Calculated properties

## indium gallium aluminum phosphide InGaAlP3 [Pmm2, No. 25], at the lattice parameters of InGaAlAs3
DFT-PBEsol results
calculated electronic band gap: 0.84 eV

## Zn4Sn3O10 [C2/m]
DFT-r2SCAN results
calculated electronic band gap: 1.25 eV

## yttrium tungsten boride YWB4 [Cmmm, No. 65]
DFT-r2SCAN results
calculated electronic band gap: 0.00 eV

## Ti-Cu compound Ti4Cu [I4/m, No. 87]
DFT-r2SCAN results
calculated electronic band gap: 0.00 eV

## PbHfO3 (lead hafnate) [P6_3/mmc, No. 194]
DFT-HSE06 results
calculated electronic band gap: 4.15 eV
experimental value: PbHfO3 (perovskite, Pbam): band gap 3.4 eV (optical measurement)

## Ta-Ru compound Ta4Ru [I4/m, No. 87], (110) slab, film 5.1 angstroms in thickness
DFT-HSE06 results
calculated electronic band gap: 0.00 eV

## TaBrCl [P3m1, No. 156]
r2SCAN+rVV10 results
remark: doubtful: the cells may be in different spin or electronic states, so their differences needn't come from the stated change
calculated electronic band gap: 0.00 eV

## yttrium zinc nickel germanide YZnNiGe2 [I-4m2, No. 119]
HSE03 results
calculated electronic band gap: 0.00 eV

## lead cadmium tin sulfide PbCd2SnS4 [Pmmm, No. 47]
DFT (LDA) results
calculated electronic band gap: 0.00 eV

## Zn2Sc2O5 [R3m]
DFT-HSE06 results
calculated electronic band gap: 4.25 eV

## gadolinium iridium telluride Gd7Ir2Te2 [Imm2, No. 44]
DFT-HSE06 results
calculated electronic band gap: 0.00 eV

## calcium zirconium oxide Ca2ZrO4 [Pbam, No. 55]
DD-r2SCANH with spin-orbit coupling results
calculated electronic band gap: 6.66 eV

## Pb5SnS3Te3 [P3m1, No. 156]
B3LYP results
calculated electronic band gap: 1.18 eV

## Cd2Al2SiGeO8F2 [C2]
DFT-HSE06 results
calculated electronic band gap: 4.45 eV

## rhombohedral vanadium sesquioxide, under uniaxial strain of +1% in the [11-20] direction
DFT-r2SCAN results
calculated electronic band gap: 0.00 eV
experimental value: unstrained V2O3 (phase not stated): band gap 0.66 eV (70 K)

## rubidium lutetium oxide RbLuO2 [R-3m, No. 166]
DFT-HSE06 results
calculated electronic band gap: 5.02 eV

## cesium calcium plutonium bromide CsCaPuBr6 [P-31c, No. 163]
DFT-HSE06 results
calculated electronic band gap: 3.52 eV

## Sr-La-Pt compound Sr3LaPt8 [R3m, No. 160]
DFT-r2SCAN results
calculated electronic band gap: 0.00 eV

## sodium protactinium selenide NaPaSe2 [R-3m, No. 166]
r2SCAN+rVV10 results
calculated electronic band gap: 0.00 eV

## barium strontium oxide BaSr2O3 [Immm, No. 71]
DFT-HSE06 results
calculated electronic band gap: 3.75 eV

## Ba2SrB2S6 [C2/m, No. 12]
DFT-HSE06 results
calculated electronic band gap: 3.09 eV

## half-Heusler HfRuSb
DFT-HSE06 results
calculated electronic band gap: 0.00 eV

## silver aluminum molybdenum oxide AgAlMo2O8 [C2/c, No. 15]
DFT-HSE06 results
calculated electronic band gap: 4.36 eV

## Pt-Pd compound PtPd3 [I4/mmm, No. 139]
DFT (LDA) results
calculated electronic band gap: 0.00 eV